DFT results

According to r²SCAN+rVV10, Te3SeO8 (101) in P-1, No. 2 (top layer O, then O, Se, O, Te (out of Te2O), TeO (out of Te2O), 2 O, O, O and Te) has a surface energy γ of 0.61 J m-2.
At the r²SCAN+rVV10 level, a-As31Ge22Te47 (remark: a learned potential made the glass; this method failed its lab check; its conductivities tend to be low) shows an Allen–Feldman (AF) thermal conductivity at room temperature of 0.139 W/mK and a heat diffusivity at room temperature of 0.109 mm²/s.
According to DD-r²SCANH, GaAlB2N4 in Amm2, No. 38 (-1.5% isotropic strain within the (001) plane) has a theoretical E_gap of 4.96 eV.
At the r²SCAN level, hafnium iron germanide (Hf3FeGe3) in C2/m, No. 12 shows a dNN(Fe–Ge) of 2.32 Å, a nearest-neighbour Ge–Ge distance of 2.57 Å and a dNN(Hf–Ge) of 2.69 Å.
According to GGA-PBEsol, Cs2BiOF5 in I4mm, No. 107 (constrained to the Cs2SbOF5 lattice) has a softest optical mode frequency at q = 0 (negative if unstable) of 28.60 cm^-1, a ⟨ε∞⟩ of 2.392, a direction-averaged n(0) of 1.547 and a birefringence Δn (ne − no) of 0.033.
At the r²SCAN level, ReSi2O3(PO4)3 in P-1, No. 2 shows an O 2p electron count per atom (filled states) of 5.0 and a normalized first moment of the occupied O 2p projected density of states about the VBM of -3.22 eV.
At the r²SCAN level, a Be3Pt/a-SiO2 stack (remark: a learned potential made the glass) shows an effective gate work function φm,eff of 4.125 eV and a Φm,vac (separated metal slab) of 4.333 eV.
According to r²SCAN, Mg2GeO4 in Fd-3m has a Fröhlich α (electrons) of 1.43, an electron polaron stabilization energy of 127 meV, an electron polaron mass of 0.46 m_0, a Fröhlich coupling constant α for holes of 3.84, an E_bind of the hole polaron of 353 meV and a hole effective mass including the polaron correction of 7.6 m_0.
At the HSE level, KBiP2S6 in P2_1, No. 4 shows a theoretical minimum vertical gap between the valence and conduction bands of 3.14 eV and a theoretical band gap in the presence of spin-orbit coupling of 2.29 eV. Experiment gives KBiP2S6 (P21) an optical gap of 2.3 eV (give or take 0.1, at room temperature, by diffuse reflectance, on a powder) and a band gap of 2.3 eV (powder, 295 K, UV-vis diffuse reflectance).
At the r²SCAN level, a random solid solution of (Lu0.25Dy0.75)2O3 in Ia-3, No. 206 shows an enthalpy of formation of -3.90 eV/atom.
According to r²SCAN, Mg3Rh3Sb in R-3m has a Vzz at the Mg nucleus of 2.40 ×10²¹ V/m², an asymmetry parameter of the electric field gradient at Mg of 0.44, an abs(CQ) for Mg of 11.6 MHz, a max. NQR freq. (Mg) of 3.35 MHz, a Vzz at the Rh nucleus of 3.19 ×10²¹ V/m² and an asymmetry parameter of the electric field gradient at Rh of 0.89.
At the r²SCAN+rVV10 level, BaCu2P2Se6 in P-1, No. 2 shows an energy above the convex hull of 107 meV/atom, a cohesion energy of 3.62 eV/atom and a ρ of 4.69 g/cm3.
According to r²SCAN, zirconium oxide (Zr3O2) in P6/mmm, No. 191 (spin-unpolarized) has an enthalpy of formation of -2.28 eV/atom.
At the r²SCAN level, YAs3O9 in Cc shows a rigidity modulus of 20.7 GPa, a Young's modulus of 50.5 GPa, a Poisson coefficient of 0.22, a ρ of 3.60 g/cm3, a B of 28.4 GPa and a universal anisotropy index A^U of 0.79.
According to r²SCAN+rVV10, HfCl2F2 in P2/c has an energy above the convex hull of 92 meV/atom, a cohesion energy of 5.27 eV/atom, a ρ of 4.27 g/cm3 and a SOC-corrected formation energy of -3.048 eV/atom.
At the HSE level, the inner-shell 3d5/2 electrons of Se atoms in orthorhombic SnSe in Pnma, No. 62 shows a core-level binding energy referenced to the VBM of 52.80 eV.